Computed values

According to r2SCAN+rVV10, K3GeSe3 (C2/m, #12) (remark: without LO-TO splitting) has a highest-frequency Γ mode without LO–TO splitting of 299 cm^-1.
According to r2SCAN, Pb2Cu(BO3)2 (P21/c) (remark: without LO-TO splitting) has a highest-frequency Γ mode without LO–TO splitting of 1299 cm^-1.
At the SevenNet-l3i5 (machine-learned potential) level, Ti2FeCo2 (Immm) (remark: without LO-TO splitting) shows a highest-frequency Γ mode without LO–TO splitting of 313 cm^-1.
At the PET-OMat-S+D3(BJ) (machine-learned potential) level, B4PAsSb2 (R3m) (remark: without LO-TO splitting) shows a highest-frequency Γ mode without LO–TO splitting of 761 cm^-1.
At the LDA+U+SOC level, zinc telluride (P4_2/mnm, #136) (remark: without LO-TO splitting) shows a highest-frequency Γ mode without LO–TO splitting of 205 cm^-1. In experiments on ZnTe (zinc blende, F-43m), the highest zone-centre phonon is 177 cm⁻¹ (single crystal, 300 K, off-resonance Raman).
At the r2SCAN+D4 level, BeCd4S5 (I-4, #82) (remark: without LO-TO splitting) shows a highest-frequency Γ mode without LO–TO splitting of 490 cm^-1.
According to r2SCAN, Ag2ZnO4 (I4_1/a, #88) (remark: has imaginary modes; without LO-TO splitting) has a highest-frequency Γ mode without LO–TO splitting of 599 cm^-1.
At the PET-OMat-S (machine-learned potential) level, CoPd5 (P-62m, #189) (+0.75% equibiaxial strain in (10-10)) (remark: without LO-TO splitting) shows a highest-frequency Γ mode without LO–TO splitting of 209 cm^-1.
According to r2SCAN+rVV10, Sr4SeS3 (C2/m, #12) (remark: without LO-TO splitting) has a highest-frequency Γ mode without LO–TO splitting of 237 cm^-1.
According to MACE-MPA-0 (machine-learned potential), NaBiHf2O6 (Imm2) (+2% uniaxial strain along [001], other dimensions held) (remark: without LO-TO splitting) has a highest-frequency Γ mode without LO–TO splitting of 744 cm^-1.
At the PET-OMat-S (machine-learned potential) level, Zr3NbCN2 (Imm2, #44) (remark: without LO-TO splitting) shows a highest-frequency Γ mode without LO–TO splitting of 570 cm^-1.
At the vdW-DF3-opt2 level, tetragonal yttrium(III) phosphate (remark: without LO-TO splitting) shows a highest-frequency Γ mode without LO–TO splitting of 1025 cm^-1. When YPO4 (I41/amd) is measured, the highest zone-centre phonon is 1058 cm⁻¹ (Raman).
At the HISS level, Fr2BaCl4 (I4/mmm, #139) (lattice fixed to that of Fr2PbCl4) (remark: without LO-TO splitting) shows a highest-frequency Γ mode without LO–TO splitting of 305 cm^-1.
At the r2SCAN level, Mg6Bi2AsN (Fm-3m, #225) (remark: has imaginary modes; without LO-TO splitting) shows a highest-frequency Γ mode without LO–TO splitting of 490 cm^-1.
According to r2SCAN, BaGa2H2 (P-3m1, #164) (remark: without LO-TO splitting) has a highest-frequency Γ mode without LO–TO splitting of 1478 cm^-1.
According to HSE06, Ca2Au2PSb (P3m1, #156) (under an applied pressure of 4 GPa) (remark: without LO-TO splitting) has a highest-frequency Γ mode without LO–TO splitting of 241 cm^-1.
At the MACE-MPA-0 (machine-learned potential) level, delafossite copper indium oxide (R-3m, #166) (uniaxial [11-20] strain of +1.5%, laterally clamped) (remark: without LO-TO splitting) shows a highest-frequency Γ mode without LO–TO splitting of 572 cm^-1. Experimentally, unstrained CuInO2 (3-layer polytype, R-3m) has a highest zone-centre phonon of 678 cm⁻¹ (powder, Raman).
According to r2SCAN, zirconium(IV) molybdate (C2/c, #15) ([010] axis strained uniaxially by -0.8%) (remark: without LO-TO splitting) has a highest-frequency Γ mode without LO–TO splitting of 1024 cm^-1.
According to PBEsol, Ge4STe3 (C2/m, #12) (remark: without LO-TO splitting) has a highest-frequency Γ mode without LO–TO splitting of 169 cm^-1.
At the PBEsol level, 3R-copper(I) gallium oxide (under an applied pressure of 2.5 GPa) (remark: without LO-TO splitting) shows a highest-frequency Γ mode without LO–TO splitting of 718 cm^-1. As measured, CuGaO2 (rhombohedral delafossite, R-3m) at ambient pressure has a highest zone-centre phonon of 729 cm⁻¹ (Raman spectroscopy).
At the r2SCAN level, barium diazide (P2_1/m, #11) (remark: without LO-TO splitting) shows a highest-frequency Γ mode without LO–TO splitting of 2197 cm^-1.
At the r2SCAN level, KNaSn2Cl6 (R3, #146) (remark: without LO-TO splitting) shows a highest-frequency Γ mode without LO–TO splitting of 265 cm^-1.
According to r2SCAN, chalcopyrite BeSnP2 (remark: without LO-TO splitting) has a highest-frequency Γ mode without LO–TO splitting of 569 cm^-1.
According to r2SCAN+U, Na4SrFe3(PO4)4 (Pm, #6) (remark: without LO-TO splitting) has a highest-frequency Γ mode without LO–TO splitting of 1203 cm^-1.